Crystal & Symmetry & Case & Functional & Remark & Result & observed \\
\hline
HfSnSi2O7 & C2, monoclinic & - & DFT-HSE06 & - & theoretical band gap 4.16 eV & - \\
K3AgCd2F9 & P-3m1, trigonal & - & DFT-r2SCAN & - & mean field temperature 233 K; Curie Weiss temperature 233 K; magnon bandwidth 185 meV & - \\
AgCu2TaSe4 & P-42m & Cu vacancy, in the growth that favours it most & r2SCAN+rVV10 with HSE06 band edges & - & formation energy with Fermi level at valence band top (charge 0) 1.03 eV; formation energy with Fermi level at valence band top (charge -1) 1.23 eV & - \\
VFe3Pt4 & Pmma, orthorhombic & - & DFT-r2SCAN & - & magnetisation 0.91 T; spin polarisation at Fermi level -33 % & - \\
Cs3Ag2I & P4/mmm, tetragonal & uniaxial [100] strain of +3% & DFT-HSE06 & - & theoretical smallest direct gap 1.288 eV; energy relative to the unstrained cell 1.962 meV/atom; uniaxial stress, positive in tension 0.425 GPa & - \\
Pb6WO6(BO3)2 & Cmcm, orthorhombic & - & r2SCAN+rVV10 & - & nearest neighbours (B–O) 1.37 Å; nearest neighbours (W–O) 1.78 Å; nearest neighbours (Pb–O) 2.18 Å & - \\
yttria (Y2O3) & R-3c, rhombohedral & - & DFT-r2SCAN & - & volume 14.6 Å³/atom & Y2O3 (Ia-3): volume 14.87 Å³/atom (diffraction) \\
LiRuO2 & Pnnm, orthorhombic & (301) facet, terminated by half a layer of LiRuO2 over LiRuO2 & DFT-r2SCAN & - & work function 3.97 eV & - \\
praseodymium oxybromide (PrOBr) & P4/nmm, tetragonal & Pr self-interstitial (Pr_i) & r2SCAN+rVV10 with HSE06 band edges & - & zero phonon line (electron capture at charge +3) 2.78 eV; relaxation energy (electron capture at charge +3) 0.63 eV; emission peak if radiative (electron capture at charge +3) 2.15 eV; emission width at 300 K (electron capture at charge +3) 0.47 eV & - \\
Sc4AsSb2Bi & P2/m, monoclinic & P = 0.5 GPa & DFT-HSE06 & - & theoretical band gap 0.00 eV & - \\
Nb3W3Ga2 & R32, rhombohedral & ε_biax = +1% in the (11-20) plane & DFT-PBEsol & - & theoretical band gap 0.00 eV & - \\
Hg3BeTe4 & I-42m & Hg vacancy, site 2a at 0 0 0, in the growth that favours it most & r2SCAN+rVV10 with HSE06 band edges & - & formation energy with Fermi level at valence band top (charge +2) 1.52 eV; formation energy with Fermi level at valence band top (charge 0) 1.37 eV; formation energy with Fermi level at valence band top (charge -1) 1.39 eV; formation energy with Fermi level at valence band top (charge -2) 1.46 eV & - \\
LaIrCuAl5 & Imm2, orthorhombic & - & DFT-r2SCAN & - & quadrupole coupling size (Cu) 5.79 MHz; highest NQR line (Cu) 3.23 MHz & - \\
Sc6IrAu5 & Cmmm, orthorhombic & - & DFT-r2SCAN & - & plasma frequency 4.77 eV; rms Fermi velocity 5.24 ×10⁵ m/s; resistivity times mean free path 12.1 ×10⁻¹⁶ Ω m²; lowest plasma frequency 4.22 eV; highest plasma frequency 5.47 eV; resistivity times mean free path along best axis 9.90 ×10⁻¹⁶ Ω m² & - \\
Na3WO4Cl & P4/nmm & - & DFT-r2SCAN & - & electron mass (in the ab plane) 0.80 m_e; electron mass (along c) 0.62 m_e & - \\
BaCuTeF & P4/nmm, tetragonal & geometry: r2SCAN & mTASK & - & theoretical least direct gap 1.75 eV & band gap 2.3 eV (298 K, bulk sample) \\
CoPt2S4 & Imma, orthorhombic & - & DFT-r2SCAN & - & reflectance (450 nm) 45 %; reflectance (550 nm) 52 %; reflectance (633 nm) 53 %; reflectance (650 nm) 53 % & - \\
SrMg2MnN4 & Pmn2_1, orthorhombic & - & r2SCAN + spin-orbit coupling & - & orbital moments (spins along b, Mn) -0.010 μB & - \\
WMn4Pb4 & C2/m & - & DFT-r2SCAN & - & volume 22.3 Å³/atom & - \\
LaRh2PtB & P4/mmm, tetragonal & - & DFT-r2SCAN & - & shear modulus 50.5 GPa; Young's modulus 138 GPa; Poisson ratio 0.37; density 11.5 g/cm³; hydrostatic bulk modulus 178 GPa; universal anisotropy index 1.3 & - \\
SnSbAs2 & Cm, monoclinic & - & r2SCAN+rVV10 & - & electrons per atom (filled shells, Sn 5s) 1.6; band centre from the Fermi level (filled shells, Sn 5s) -6.88 eV; electrons per atom (filled shells, Sn 5p) 2.2; electrons per atom (filled shells, Sb 5s) 1.8; band centre from the Fermi level (filled shells, Sb 5s) -9.08 eV; electrons per atom (filled shells, Sb 5p) 2.8 & - \\
Bi12TiO20 & I23 & - & vdW-DF-cx & - & isotropic shear modulus 34.2 GPa; isotropic Young's modulus 86.9 GPa; isotropic Poisson's ratio 0.269; elastic constant C11 130 GPa; elastic constant C12 29.3 GPa; elastic constant C13 29.3 GPa & C11 112 GPa (295 K, piezoelectric resonance), C12 26 GPa (295 K, piezoelectric resonance) \\
AgInSe2 (110) (I-42d)/CdS (110) (F-43m) junction & - & - & r2SCAN+rVV10 & not checked against measurements & valence offset (film less substrate) 0.95 eV; conduction offset (film less substrate) -0.22 eV & - \\
YScCr2B8 & Pmc2_1, orthorhombic & - & DFT-r2SCAN & metallic, and in good metals electrons carry most of the heat & bulk over shear modulus 0.98; longitudinal sound speed 10.2 km/s; transverse sound speed 6.69 km/s; mean sound speed 7.32 km/s; Debye temperature 1032 K; minimum lattice thermal conductivity 2.9 W/(m K) & - \\